Q: What does r²SCAN+rVV10 give for Ba2GeS5 (Cm)?
A: The unsigned quadrupole coupling constant (QCC) of Ge is 35.4 MHz and the maximum germanium nuclear quadrupole resonance (NQR) frequency is 5.82 MHz.

Task: estimate the EV93 result for AlB2-type MnB2 (P6/mmm) (ε_[1-100] = +0.75%, uniaxial).
Answer: D(E) averaged from about 0.4 eV below to about 0.4 eV above E_F 0.213 states/eV per atom and largest on-site spin moment 2.657 Bohr magnetons
Experimentally, unstrained MnB2 (P6/mmm) has an ordered moment of 2.6 μB (for Mn, by neutron diffraction).